Simulation summary

When Rb3GdSc2O6 (space group P63/mcm, #193) is calculated with PBEsol ΔSCF, scaled to measurement, the est. first 4f-to-5d transition energy of Ce(III) in absorption is 2.10 eV.

We ran r2SCAN+rVV10 on NaTiVTe4 (space group P1, #1) and found that its net magnetization is 0.32 μB per atom.

We ran r²SCAN on BaPd2Ga2 (space group C2/c, #15) and found that its shortest Pd–Ga distance is 2.49 Å and its shortest Ba–Pd distance is 3.28 Å.

We ran r²SCAN on CuInZrS3 (space group Cmcm, #63) and found that its energy above hull (E_hull) is 25 meV/atom, its cohesive energy is 4.59 eV atom⁻¹ and its crystallographic density D_x is 4.79 g/cm^3.

We ran r2SCAN with HSE06 band edges on K_Ba in Ba4Ga2O7 (space group P21/c, #14) (4e Wyckoff site, (x, y, z) = (0.25, 0.55, 0.79)) and found that its (0/-) acceptor level above the valence band is 1.05 eV and its (0/-) acceptor level below the conduction band is 3.99 eV.

We ran PBE on Na2MoO4 (space group Fd-3m) and found that its a is 9.218 Å. Experimentally, it has a = 9.108 Å (298 K).

We ran r²SCAN on MgSiPAs (space group I212121, #24) and found that its crystallographic density D_x is 2.977 g/cm^3, its mean distance to the closest neighbouring atom is 2.359 Å, its a is 5.779 Å, its lattice parameter b is 5.854 Å, its c is 10.44 Å and its average distance from the Si site to its 4 nearest neighbors is 2.306 Å.

When HfFeAs (space group P4/nmm, #129) is calculated with r²SCAN, the net magnetization is 0.00 μB per atom.

When Hf2Ru (space group P4/mmm, #123) is calculated with PBEsol, the E_f is -0.50 eV atom⁻¹.

When La3Ni2S6 (space group I4/mmm, #139) is calculated with PBEsol, the mean density of states in a window of roughly ±0.4 eV centred on E_F is 0.564 states/eV per atom.

When Mn2IrRu2PtAl2 (space group P-4m2) is calculated with PBEsol+SOC, the net magnetization is 0.88 μB per atom.

We ran r²SCAN on GaTaO4 (space group C2/m) (at 600 K) and found that its cubic-to-harmonic force ratio in percent at classical thermal displacements is 18, its percentage of the inverse lifetime of heat-carrying phonons due to four-phonon collisions is 11 and its tunnelling contribution as a percentage of thermal conductivity is 15.

We ran r²SCAN on CaMgZn4Al4Ge4 (space group P3m1, #156) and found that its crystallographic density D_x is 4.35 g/cm^3, its ΔE vs. competing phases is 23 meV/atom, its cohesive energy is 3.03 eV atom⁻¹ and its electronic DOS g(E_F) is 0.11 per eV per atom.

When ScAu5 (space group F-43m, #216) is calculated with AM05+U, the average volume per atom is 18.2 A^3/atom.

When an atomically thin sheet of Hf4ZrSe10 (biaxial strain ε_∥ = +0.75%) is calculated with optPBE-vdW, the hole conductivity effective mass (directional harmonic mean) is 0.188 m_0.

When a random mixed crystal of LaYxIn1−xO3 (x = 0.125) (space group Pnma, #62) is calculated with r²SCAN, the enthalpy of mixing is 2.1 meV/atom, the alloy interaction parameter is 0.097 eV per shared site, the crystallographic density D_x is 6.97 g/cm^3 and the excess volume over the linear Vegard interpolation between end members is 0.0 %.